HSEsol run on rhombohedral ordered Sc₀.₅Ga₀.₅N (R3̄m), biaxially strained by +1% in the (0001) plane finished: calculated minimum direct band gap = 4.104 eV
PBEsol run on YAlN2 (P3m1) finished: bulk modulus K = 138 GPa
r2SCAN run on gamma-FeO₂H (Cmcm) finished: volume = 8.7 Å³ per atom; vs observed: volume = 9.26 Å³/atom (diffraction)
PBEsol run on trigonal LaAlSi₂ (P3̄m1) finished: volume = 21.1 Å³ per atom; vs observed: volume = 21.80 Å³/atom (diffraction)
PET-OMat-S (machine-learned potential) run on orthorhombic RbAuSe (Cmcm), biaxially strained by +1.6% in the (100) plane (remark: doubtful: it relaxed to a cell whose proportions differ from the given one's by over 8%) finished: elastic strain energy = 1.426 meV/atom, average in-plane stress (tensile positive) = 0.368 GPa
r2SCAN run on cubic Li₂PdAu (Fm3̄m) finished: volume = 13.6 Å³ per atom
PBEsol+DMFT at 600 K with a fixed double counting run on orthorhombic LiMn₈Ge₃ (Imm2), double counting: fixed, kelvin: 600 finished: magnetic-ion PDOS normalized to the total DOS at the poorer DMFT gap edge (0 when the gap is absent or determined by a wide band) = 0.0 %
r²SCAN+rVV10 run on tetragonal NbMo₅Pt₂ (P4̄m2) finished: DOS within ~0.2 eV of E_F = 1.051 states/eV per atom
LDA run on IrO₂, freestanding sheet, bilayer, one layer rotated by 180°, O over deeper-lying O finished: DOS within ~0.2 eV of E_F = 0.823 states/eV per atom, adhesion energy between the two layers = 0.488 J/m2
DD-r²SCANH with spin-orbit coupling run on tetragonal Tl₂ZnBr₄ (P4₂/nnm) finished: DD-r2SCANH minimum direct gap minus fundamental gap = 0.11 eV
r2SCAN run on tetragonal CaPd₇Sb (P4/mmm) finished: density ρ = 9.69 g/cm^3, formation energy with respect to competing phases = 51 meV/atom, E_coh = 4.11 eV per atom, density of states at the Fermi level = 0.40 per eV per atom
PBE+D3(BJ) run on rhombohedral Ba₃Al₃SiGe₂H₃ (R3) (remark: doubtful: it includes the strain energy of another functional's geometry) finished: formation energy = -0.53 eV per atom
r²SCAN, for the best-conducting or the mean polarisation run on orthorhombic Y₄NiCu₃Si₄ (Pmm2) (remark: above a zero of ε1 at 2.49 eV that is too damped to count) finished: lowest plasmon resonance energy (max-conductivity or avg. polarization) = 15.05 eV
r2SCAN run on monoclinic CsPbSn (C2) finished: density ρ = 5.36 g/cm^3, E_coh = 2.52 eV per atom
VASP (HSE06 on PBE+U geometries) run on strontium in a 1000 nm film of Ga₂₁In₁₅N₃₆ with a doping density of 7×10^16 cm^-3 finished: defect level (VBM = 0) = 0.7757 eV, open-circuit voltage (V_OC) = 1.33 V, base-10 logarithm of the dark current density = -17.5 A/cm²
PET-OMAD-S (machine-learned potential) run on Sn4SbAs3 (Pm-3m) (remark: doubtful: the cell and its end members may not have kept one structure) finished: ΔE_mix vs. Fm3̄m SnAs and Fm3̄m SnSb = 36.46 meV/atom
r2SCAN run on Sc3Zr5Co4Si8 (Pmm2) finished: formation energy = -0.81 eV per atom
LDA run on cubic Li₂O (Fm3̄m) finished: direction-averaged hole mass m_h (harmonic mean) = 1.332 m_e
PBE run on LaCl (Fm-3m) finished: volume = 25.1 Å³ per atom
PBE run on Al2AsP (P3m1) finished: length of lattice vector a = 3.967 Å, cell parameter along the c axis = 6.518 Å
HSE06 run on cubic KCaSb (F4̄3m) finished: calculated energy gap = 2.14 eV
LDA run on WS2O (P4/mmm) finished: calculated energy gap = 0.00 eV
r²SCAN+U run on triclinic Cr₄O₃(AsO₄)₂ (P1̄) finished: calculated E_g (direct) = 1.20 eV
GW (G0W0 from PBE) run on hexagonal diamond Si (P63/mmc), +3% biaxial strain in the (0001) plane finished: calculated minimum direct band gap = 1.090 eV; vs observed: unstrained Si (phase not stated): smallest direct gap = 3.4 eV (4.2 K, at Γ point)
LDA run on Ti₂AlC MAX phase (P6₃/mmc), (0001) biaxial strain, ε_∥ = +2%, ε_⊥ = 0 finished: DOS within ~0.2 eV of E_F = 0.327 states/eV per atom, elastic strain energy = 12.20 meV/atom, average in-plane stress (tensile positive) = 7.362 GPa
r2SCAN run on tetragonal CaGdCoO₄ (I4mm) finished: density ρ = 6.65 g/cm^3, E_coh = 5.88 eV per atom
r²SCAN+D3(BJ) run on wurtzite BN finished: total energy per atom referenced to the zinc-blende (B3) structure = 19.75 meV/atom
PBE run on SrNp3As3 (R3c) finished: maximum local magnetic moment = 3.84 Bohr magnetons, μ_0M_s = 0.93 T, Fermi-level spin polarization magnitude = 100 %, energy advantage of parallel spin alignment over the best alternative arrangement = 159 meV per magnetic atom
rev-vdW-DF2 run on orthorhombic ScSI (Pmmn) finished: density ρ = 3.87 g/cm^3, formation energy with respect to competing phases = -9 meV/atom
PBEsol run on tetragonal NaAlSi (P4/nmm), biaxially strained by -2% in the (001) plane finished: out-of-plane strain normal to (001) = 1.174 %
r2SCAN run on trigonal ScOs₂C₂ (P3̄m1), non-spin-polarized finished: density ρ = 12.22 g/cm^3, E_coh = 7.14 eV per atom, density of states at the Fermi level = 0.567 per eV per atom
PBE run on tetragonal TiTaAl₂ (P4/mmm) finished: frequency of the lowest Γ-point optical mode (negative values denote imaginary frequencies) = 128.3 1/cm